First-principles data

tetragonal IrCuZnGa (space group No. 119), +2.4% biaxial strain in (001), no Poisson relaxation | LDA | density of states within about 0.2 eV of the Fermi energy: 0.349 states/eV per atom | ⟨vF⟩: 6.835 10⁵ m/s
cubic ScIrNiIn (space group No. 216) | BLYP | density of states within about 0.2 eV of the Fermi energy: 0.650 states/eV per atom | ⟨vF⟩: 4.436 10⁵ m/s
orthorhombic MnFe₄Pt₃ (space group No. 25) | PBEsol (remark: not the ground state; doubtful) | density of states within about 0.2 eV of the Fermi energy: 1.038 states/eV per atom | spin polarization near the Fermi level: -27.45 % | maximum spin magnetic moment on a single atom: 2.819 Bohr magnetons
cubic ordered Ba₀.₅Ca₀.₅Zn₀.₅Cd₀.₅ (space group No. 216) | optB88-vdW | density of states within about 0.2 eV of the Fermi energy: 0.802 states/eV per atom | ⟨vF⟩: 4.015 10⁵ m/s
tetragonal Zr₂Si(1 0 0) surface (space group No. 139), 9.7 Å slab | mTASK | density of states within about 0.2 eV of the Fermi energy: 0.815 states/eV per atom
Pd3Cu5 (space group Cmmm), +1.6% uniaxial strain along [001] | LDA | density of states within about 0.2 eV of the Fermi energy: 0.394 states/eV per atom
tetragonal CaLaS₂(1 1 0) surface (space group No. 123), 14.3 Å slab | PBEsol | density of states within about 0.2 eV of the Fermi energy: 0.367 states/eV per atom
tetragonal TiAu₂In (space group No. 123) | r2SCAN-L | density of states within about 0.2 eV of the Fermi energy: 0.511 states/eV per atom | ⟨vF⟩: 5.957 10⁵ m/s | spin polarization near the Fermi level: 11.00 % | maximum spin magnetic moment on a single atom: 0.718 Bohr magnetons
L12-ordered CrPt₃ | HSE06 | density of states within about 0.2 eV of the Fermi energy: 0.833 states/eV per atom | spin polarization near the Fermi level: 55.76 % | maximum spin magnetic moment on a single atom: 3.401 Bohr magnetons [observed: ordered moment 2.88 μB (for Cr, polarized neutron diffraction)]
CsCl-type IrAl, ε_[001] = -0.75%, uniaxial | PBEsol | density of states within about 0.2 eV of the Fermi energy: 0.284 states/eV per atom | ⟨vF⟩: 3.500 10⁵ m/s | strain energy: 0.632 meV/atom | longitudinal stress in uniaxial tension (+) or compression (−): -2.075 GPa
rhombohedral In₄AlN₄Sb (space group No. 160), ε_biax = -1% in the (0001) plane | PBEsol | density of states within about 0.2 eV of the Fermi energy: 0.144 states/eV per atom | strain energy: 2.601 meV/atom | average in-plane stress (σxx + σyy)/2 (tensile > 0): -2.178 GPa
hexagonal ZrO (space group No. 189), ε_biax = +1.5% in the (0001) plane | LDA (VWN) | density of states within about 0.2 eV of the Fermi energy: 0.077 states/eV per atom
HfTaNbC3 (space group P3m1), +2.4% biaxial strain in the (11-20) plane | HSE06 | density of states within about 0.2 eV of the Fermi energy: 0.234 states/eV per atom
rhombohedral Sn₂Se₃ (space group No. 166) | rVV10 | density of states within about 0.2 eV of the Fermi energy: 0.477 states/eV per atom | polycrystalline shear modulus in the Voigt-Reuss-Hill approximation: 8.71 GPa | VRH Young's modulus: 24.36 GPa | C11: 71.15 GPa | C12: 32.94 GPa | C13: 28.77 GPa
NiCu3Al (space group R3m) | PBEsol | density of states within about 0.2 eV of the Fermi energy: 0.546 states/eV per atom | polycrystalline shear modulus in the Voigt-Reuss-Hill approximation: 60.90 GPa | VRH Young's modulus: 161.7 GPa | C11: 247.8 GPa | C12: 117.7 GPa | C13: 97.22 GPa
rhombohedral Sn₂AsTe(112̄0) surface (space group No. 166), 4.2 Å slab | v2-sregTM | density of states within about 0.2 eV of the Fermi energy: 0.301 states/eV per atom
cubic ScAgCd₂ (space group No. 225), ε_biax = +1.6% in the (111) plane | WC | density of states within about 0.2 eV of the Fermi energy: 0.470 states/eV per atom | ⟨vF⟩: 5.572 10⁵ m/s
tetragonal Ti₂CuGe (space group No. 123), ε_biax = +1% in the (001) plane | HSEsol | density of states within about 0.2 eV of the Fermi energy: 0.685 states/eV per atom | ⟨vF⟩: 3.347 10⁵ m/s | strain energy: 1.614 meV/atom | average in-plane stress (σxx + σyy)/2 (tensile > 0): 1.718 GPa
orthorhombic Fe₃B₄(0 1 0) surface (space group No. 71), 5.9 Å slab | HSE06 | density of states within about 0.2 eV of the Fermi energy: 0.196 states/eV per atom | spin polarization near the Fermi level: -13.08 % | maximum spin magnetic moment on a single atom: 2.438 Bohr magnetons
CaIn₂Ir₄Ge₄, (001) film, around 13 Å in thickness, indices relative to the ordered structure's axes | r2SCAN | density of states within about 0.2 eV of the Fermi energy: 0.403 states/eV per atom
tetragonal Co₂PtNi(1 0 0) surface (space group No. 139), 5.4 Å slab | WC | density of states within about 0.2 eV of the Fermi energy: 1.660 states/eV per atom | spin polarization near the Fermi level: -77.35 % | maximum spin magnetic moment on a single atom: 1.998 Bohr magnetons
tetragonal PdFeOTe (space group No. 129) | PBEsol | density of states within about 0.2 eV of the Fermi energy: 0.797 states/eV per atom | spin polarization near the Fermi level: -37.90 % | maximum spin magnetic moment on a single atom: 2.724 Bohr magnetons
tetragonal Nb₂Ru₃In (space group No. 123) | HSE06 | density of states within about 0.2 eV of the Fermi energy: 0.661 states/eV per atom
tetragonal Ti₂CuAl₂ (space group No. 107), ε_biax = -2% in the (001) plane | PBEsol | density of states within about 0.2 eV of the Fermi energy: 0.684 states/eV per atom | strain energy: 5.541 meV/atom | average in-plane stress (σxx + σyy)/2 (tensile > 0): -3.018 GPa